DFT results

We ran HSE on PbVF5 (space group I4/m) and found that its calculated E_g is 2.87 eV. We ran r²SCAN on B₅PAs₂Sb₂ (space group Imm2, No. 44) and found that its calculated E_g is 0.89 eV. When InAgF₆ (space group R3̄, No. 148) is calculated with r²SCAN, the calculated E_g is 1.36 eV. When Ce₅NaTe₈ (space group I4̄, No. 82) is calculated with HSE, the calculated E_g is 1.70 eV. We ran HSE on InZn₂CuSe₄ (space group I4̄, No. 82) and found that its calculated E_g is 1.40 eV. We ran evGW@r2SCAN on Zn₃MgO₄ (space group I4̄2m, No. 121) (under uniaxial strain of +1% in the [100] direction) and found that its calculated E_g is 4.14 eV. Measurements on Zn3MgO4 (alloy, P63mc) find a band gap of 3.83 eV (film, optical absorption). When NbTiC₂ (space group P4/mmm, No. 123) is calculated with r²SCAN, the calculated E_g is 0.00 eV. When CoY₃O₆ (space group Cmc2₁, No. 36) is calculated with HSE, the calculated E_g is 3.30 eV.